First-principles data

compound; space group; system; measured; functional; remark; result
C6H5IN2; P-1, triclinic; -; -; PET-MAD-S 1.6+D3(BJ) (machine-learned potential); -; lowest optical phonon at the zone centre (negative if imaginary) 52.93 cm⁻¹
SrNiHgGa2; P4/mmm, tetragonal; -; -; DFT-r2SCAN; -; energy of formation -0.3 eV per atom
LiAg3Au3; P63/m; (21-31) surface; -; DFT-r2SCAN; -; work function 4.3 eV
Co5Pt4Ni; Pmmm; -; -; DFT-PBEsol; -; net moment 1.1 μB per atom
Sr2Bi2O2S3; C2/m; Li on Sr's site; -; DD-RSH-CAM; -; "transition level above valence band (0/-1) 0.00 eV; transition level below conduction band (0/-1) 2.27 eV"
4H-SnS2; P63mc; -; SnS2 (P-3m1): highest zone-centre phonon = 339 cm⁻¹ (single crystal, room-temperature far-infrared reflectivity); r²SCAN+rVV10; without LO-TO splitting; top optical phonon 362 cm⁻¹
gallium antimonate; Pnc2, orthorhombic; no spin; GaSbO4 (rutile, P42/mnm): density = 6.54 g/cm³; DFT-r2SCAN; -; "density 6.68 g/cm³; cohesive energy 4.57 eV/atom"
FeZn; P4/mmm, tetragonal; -; -; PET-OMat-S (machine-learned potential); -; energy of formation 0.0 eV per atom
orthorhombic silver niobate; Pbcm, orthorhombic; -; volume = 12.15 Å³/atom (292 K, diffraction); PBE+D3; -; volume 12 Å³ per atom
rutile titanium dioxide; P42/mnm, tetragonal; Pd-on-Ti substitution; -; r²SCAN with HSE06 band edges; further charges may be stable; emission width at 300 K (hole capture at charge -1) 0.61 eV
Ba2PCl; R-3m, rhombohedral; n-type carriers; -; HSE06 + spin-orbit coupling; -; "highest power factor over relaxation time (300 K) 11 ×10¹⁰ W/(m K² s); highest power factor over relaxation time (600 K) 29 ×10¹⁰ W/(m K² s); highest power factor over relaxation time (900 K) 53 ×10¹⁰ W/(m K² s)"
HfNb2O4; I41/amd, tetragonal; -; -; DFT-PBEsol; -; lowest optical phonon at the zone centre (negative if imaginary) -203.5 cm⁻¹
MnFe2Sn3; Cmmm, orthorhombic; (110) facet; -; DFT-r2SCAN; -; work function 4.3 eV
PbGaBrCl2; P21/m, monoclinic; -; -; r²SCAN+rVV10; -; volume 32 Å³ per atom
Sc5RuPt4; P4/mmm, tetragonal; -; -; DFT-r2SCAN; -; "elastic constant (C11) 215 GPa; elastic constant (C12) 113 GPa; elastic constant (C13) 131 GPa; elastic constant (C33) 192 GPa; elastic constant (C44) 59.5 GPa; elastic constant (C66) 59.4 GPa"
Ag5Al2; C2/m, monoclinic; -; -; DFT-r2SCAN; -; "field gradient Vzz (Al) 0.14 ×10²¹ V/m²; field gradient's asymmetry (Al) 0.32; quadrupole coupling size (Al) 0.504 MHz; highest NQR line (Al) 0.148 MHz"
Rb2WS4; Pnma; -; -; r²SCAN+rVV10; -; "elastic constant (C44) 7.9 GPa; elastic constant (C55) 11.0 GPa; elastic constant (C66) 9.1 GPa"
Ca2Pd6Be; Fm-3m, cubic; -; -; r²SCAN with the coupling to phonons; -; Sommerfeld coefficient γ in r2SCAN, with any correction for spin-orbit coupling 6.33 mJ/(mol K²)
Ca2MgRu2; Immm; -; -; DFT-r2SCAN; -; volume 22 Å³ per atom
tetragonal AlGaAs2(100) [zincblende (110)]/tetragonal Ga2AsP(112) [zincblende (110)], coincidence cell 4; -; -; -; r²SCAN+rVV10 with HSE06 band edges; not checked against measurements; "valence offset (film less substrate) -0.06 eV; conduction offset (film less substrate) -0.07 eV"
TiPd3Zn; C2/m, monoclinic; -; -; DFT-r2SCAN; -; "mean Bader basin volume (Ti) 9.9 Å³; mean Bader basin volume (Pd) 17.2 Å³; mean Bader basin volume (Zn) 11.7 Å³"
primitive tetragonal LuRh4B4; -; -; LuRh4B4 (Ccce): volume = 11.36 Å³/atom (diffraction); DFT-r2SCAN; -; volume 11 Å³ per atom
NbSe2Cl2; P-1, triclinic; -; -; r²SCAN+rVV10; -; "shear modulus 17.3 GPa; Young's modulus 43.6 GPa; Poisson ratio 0.26; density 4.49 g/cm³; hydrostatic bulk modulus 23.3 GPa; universal anisotropy index 5.3"
BaYCuS3; Cmcm; -; -; DFT-r2SCAN; -; "rms displacement at 298 K (Cu, a) 0.125 Å; rms displacement at 298 K (Cu, b) 0.114 Å; rms displacement at 298 K (Cu, c) 0.105 Å; rms displacement at 298 K (S, a) 0.087 Å; rms displacement at 298 K (S, b) 0.093 Å; rms displacement at 298 K (S, c) 0.093 Å"
CaCuSn2; P21/m; -; -; DFT-r2SCAN; -; resistivity times mean free path along worst axis 60.3 ×10⁻¹⁶ Ω m²
HgNb6Te8; P-3, trigonal; -; -; DFT-r2SCAN; -; energy of formation -0.5 eV per atom
Co5Pd; C2/m, monoclinic; -; -; DFT-r2SCAN; -; volume 12 Å³ per atom
Ba2MgPtO6; Fm-3m, cubic; -; -; DFT-r2SCAN; -; "sunlight absorbed by an opaque piece 78 %; daylight through a 10 nm film 85 %; mean interband ε2 from 800 to 2500 nm 4.8"
tetragonal AlInP2(001) [zincblende (100)]/tetragonal ZrO2(001) junction; -; -; -; r²SCAN+rVV10; -; "work of separation 0.474 J/m²; shortest distance across 2.24 Å; interface dipole 0.0875 eV"
LiSrBiMoO6; R3, rhombohedral; (0001) facet; -; DFT-r2SCAN; -; surface energy 0.5 J/m²
ZrNi4As2; P42/mnm, tetragonal; -; -; DFT-r2SCAN; -; mean spins with what they induce (Ni) 0.11 μB
La8RuGa2; C2/m, monoclinic; -; -; DFT-r2SCAN; -; resistivity times mean free path along worst axis 34.9 ×10⁻¹⁶ Ω m²